First-principles data

crystal & symmetry & case & observed & functional & atomic volume [Å^3/atom] \\
\hline
tetragonal thallium indium diselenide & - & - & volume 27.77 Å³/atom (diffraction) & revTPSS & 27.7 \\
RbHg(NO₂)₃ & R3 & - & - & DFT (r2SCAN) & 14.8 \\
zinc-blende GaSb & F-43m & at 4 GPa & - & PET-MAD-S 1.6 (machine-learned potential) & 27.0 \\
KInTe₂ & I4/mcm & - & volume 33.53 Å³/atom (diffraction) & DFT (r2SCAN) & 35.2 \\
Ti3Co2Si3 & Cmcm & - & - & DFT (PBE) & 13.7 \\
LiFe₂P₂ & I4/mmm & - & - & DFT (PBE) & 12.8 \\
RhO2 & P42/mnm & at 6 GPa & - & MACE-MPA-0 (machine-learned potential) & 10.6 \\
BaMgHgSb₂ & P3m1 & - & - & DFT (PBE) & 33.1 \\
CsBiNb₂O₇ & Pmc2₁ & - & - & hybrid DFT (HSE06) & 15.7 \\
MgZr₃Fe₈ & P4̄m2 & - & - & DFT (r2SCAN) & 14.6 \\
Pt₇FeNi₈ & Fmmm & - & - & DFT (PBE) & 13.2 \\
CaSi2 & I4/mmm & - & CaSi2 (P-3m1): volume 22.25 Å³/atom (diffraction) & DFT (PBEsol) & 22.3 \\
rock salt cadmium oxide & - & - & volume 12.94 Å³/atom (diffraction) & DFT (r2SCAN) & 13.0 \\
CaScSbTe & P4/mmm & - & - & r2SCAN+rVV10 & 28.2 \\
cubic aluminum arsenide & - & -1% uniaxial strain along [111] & unstrained AlAs (F-43m): volume 22.67 Å³/atom (diffraction) & DFT-LDA & 22.2 \\
Li₂BiSbS₄ & P4/mmm & 1 + 1 superlattice & - & DFT (PBE) & 21.1 \\
HfSiC2 & R3m & - & - & MACE-MPA-0 (machine-learned potential) & 13.5 \\
wurtzite CdSe & P63mc & - & volume 28.05 Å³/atom (diffraction) & PET-MAD-S 1.6+D3(BJ) (machine-learned potential) & 28.3 \\
BeF₂ (beryllium fluoride) & I4̄m2 & - & BeF2 (P6222): volume 12.43 Å³/atom (diffraction) & DFT (r2SCAN) & 13.5 \\
CsBi₂F₇ & R3̄m & - & - & DFT (r2SCAN) & 18.5 \\
CsBiInF₇ & Amm2 & - & - & hybrid DFT (HSE06) & 17.9 \\
BaScO₂F & P4/mmm & - & - & HSE06+D3 & 14.0 \\
KMnScSe3 & Cmcm & - & - & r2SCAN+rVV10 & 25.2 \\
Na₃NbO₄ (sodium orthoniobate) & C2/m & - & volume 12.25 Å³/atom (300 K, diffraction) & hybrid DFT (HSE06) & 12.2 \\